Simulation summary

* PdAuAl4 [P4/mmm]: r2SCAN meta-GGA shortest Pd–Al bond length 2.55 Å, shortest Au–Al bond length 2.61 Å
* rhombohedral Cs₃CuRb₂Sb₂ [R3̄m], +1.5% shear strain between [0001] and [11-20]: r2SCAN meta-GGA calculated energy band gap 1.43 eV
* monoclinic Li₅O₅Ta [C2/m], point defect Cl_O, site 4i at 0.16 0 0.82: r²SCAN with HSE06 band edges (remark: further charges may be stable) (1+/0) donor level above the valence band 4.43 eV, (1+/0) donor level below the conduction band 0.93 eV
* ZnAlAsS [R3m], F on S's site: HSE06 hybrid DFT (1+/1−) transition level above the valence band 1.75 eV, (1+/1−) transition level below the conduction band 0.52 eV
* orthorhombic C₁₁H₈N₂ [Fdd2]: r²SCAN+rVV10 energy above the convex hull 242 meV atom⁻¹, cohesion energy 5.31 eV/atom, D_calc 1.36 g/cm3
* triclinic C₁₂H₁₁Cl₃CoN₆ [P1̄], at 2 GPa: r²SCAN+D3(BJ) cell parameter a 6.288 Å, lattice parameter b 9.577 Å, unit-cell edge length c 11.94 Å, D_calc 1.949 g/cm3, nearest-neighbor distance averaged over all atoms 1.246 Å, shortest Cl–neighbor distance in the first coordination shell 2.008 Å; vs measured: C12H11Cl3CoN6 (P-1): a = 6.717, b = 9.674, c = 12.513 Å (single crystal, 100 K, single-crystal X-ray diffraction, on the paper's own axes)
* tetragonal Ga₂SbTe₄ [P4/nnc]: r²SCAN+rVV10 shortest Ga–Te bond length 2.63 Å, shortest Sb–Sb bond length 3.06 Å
* tetragonal Au₂Si₂Yb [I4/mmm], (1 0 1)-oriented surface, top layer half a layer of Yb, then Au: r2SCAN meta-GGA electron work function 3.51 eV
* orthorhombic La₂S₅YZn [Cmc2₁]: r2SCAN meta-GGA per-atom electron population of the occupied S(3p) states 4.8, centroid of the occupied S 3p PDOS (E_F = 0) -4.65 eV
* orthorhombic Se₄TeTi [Imma], hole transport: r²SCAN + SOC (remark: The undoped crystal's own electrons and holes change the coefficient by 10 μV/K or more up to 10¹⁸ per cm³ at 300 K, up to 10¹⁹ at 600 K and up to 10²⁰ at 900 K, and the second set's often at heavier doping and lower temperature too. Those values hang on the gap, and on giving electrons and holes the same relaxation time. r2SCAN usually makes a gap too narrow. HSE06 gives these bands a gap of 0.45 eV) max. power factor/τ (T = 300 K) 5.0 ×10¹⁰ W/(m K² s), max. power factor/τ (T = 600 K) 15 ×10¹⁰ W/(m K² s), max. power factor/τ (T = 900 K) 26 ×10¹⁰ W/(m K² s)
* monoclinic C₃Mn₂Sc₂ [C2/m]: r²SCAN + SOC magnetocrystalline anisotropy coefficient 0.34 MJ/m³, E_MAE 0.086 meV per magnetic atom
* triclinic As₂Cu₄O₉: r²SCAN shifted to the HSE06 gap lowest photon energy with direct absorption coefficient α_dir ≥ 1 μm⁻¹ 3.83 eV, calculated absorption edge offset above E_g 0.12 eV, lowest photon energy with direct absorption coefficient α_dir ≥ 10 μm⁻¹ 3.98 eV, direct absorption coefficient at 589 nm 0.00 per μm, ideal solar cell efficiency for a 0.5 μm thick absorber with direct absorption only 0.2 %